DFT results

Crystal  Symmetry  System  experimental value  Functional  γ_el [mJ/(mol K²)]
ordered Ti0.5Hf0.5SSe  P-3m1, No. 164  under an applied pressure of 6 GPa  -  PBEsol+DMFT  0.975
TaCo2Al3  P4/mmm, No. 123  -  -  PBEsol+DMFT  9.792
CrMoAs4  P-3m1, No. 164  periodic 2/2 multilayer  -  PBEsol+DMFT  3.324
La3Cr2N6(101) surface  I4/mmm, No. 139  t_film = 11.2 Å  -  PBEsol+DMFT  28.64
Co3AgCu3  I4mm  -  -  PBEsol+DMFT  60.312
MgNiN  P4/mmm  (110) surface, 8.8 Å film  -  PBEsol+DMFT  8.520
IrNi2Sb6(11-20) surface  P-31m, No. 162  t_film = 6.6 Å  -  PBEsol+DMFT  14.661
TiPt2Al  P4/mmm, No. 123  biaxially strained by -2% in the (001) plane  -  PBEsol+DMFT  6.108
PdNiO2  R-3m, No. 166  -  -  PBEsol+DMFT  26.472
Hf3FeIr2  P4/mmm, No. 123  +2.4% (001) biaxial strain, out-of-plane dimension fixed  -  PBEsol+DMFT  31.224
VSn2S2Se4  P3m1, No. 156  lattice fixed to that of TaSn2S2Se4  -  PBEsol+DMFT  92.52
CaNi2InZn2  P-3m1, No. 164  -  -  PBEsol+DMFT  7.212
MgMnZn  P4/nmm, No. 129  -  -  PBEsol+DMFT  8.499
Hf3Pd2Sn3  P-62m, No. 189  -  -  PBEsol+DMFT  9.096
bcc niobium (Nb)  -  -  Sommerfeld coefficient 7.79 mJ/(mol K²) (bcc)  PBEsol+DMFT  3.864
Zr2MnZn  P4/mmm  -  -  PBEsol+DMFT  12.260
RuCo2Ni2  C2/m  (100) surface, 3.6 Å film  -  PBEsol+DMFT  87.35
ZrCo2Al  P4/mmm, No. 123  P4/mmm atomic arrangement with 67% mixed pairs  -  PBEsol+DMFT  15.120
Ta2RhPt  Cmmm, No. 65  -  -  PBEsol+DMFT  6.672
Co4Rh5Zn  P4/mmm, No. 123  ε_[100] = +1%, uniaxial  -  PBEsol+DMFT  99.05
cobalt digermanide (CoGe2)  P4_2/mnm, No. 136  biaxially strained by +1% in the (001) plane  -  PBEsol+DMFT  4.083
La2Rh  Fm-3m, No. 225  -  -  PBEsol+DMFT  6.336
Ni8AgAu3  P-6m2, No. 187  -  -  PBEsol+DMFT  170.2
Mn2PtAl3  P4/mmm, No. 123  -  -  PBEsol+DMFT  44.796
Ti2TaSn  P4/mmm, No. 123  -  -  PBEsol+DMFT  7.068
Fe4Al3Si(110) surface  P4/mmm, No. 123  t_film = 6.0 Å  -  PBEsol+DMFT  75.824
Nb2Mo2SeTe7  P3m1  -  -  PBEsol+DMFT  22.62
ZrNi2Ge  P63/mmc  -  -  PBEsol+DMFT  9.568
SrMnP  P4/nmm, No. 129  under an applied pressure of 4.5 GPa  -  PBEsol+DMFT  28.308
L21 ZrPd2In  -  -  -  PBEsol+DMFT  6.532
Ti2InN  P6_3/mmc, No. 194  biaxially strained by +0.8% in the (10-10) plane  -  PBEsol+DMFT  7.516
nickel diselenide (NiSe2)  P-3m1, No. 164  biaxially strained by +2.4% in the (0001) plane  unstrained NiSe2 (Pa-3): Sommerfeld coefficient 8.49 mJ/(mol K²) (by heat capacity)  PBEsol+DMFT  3.792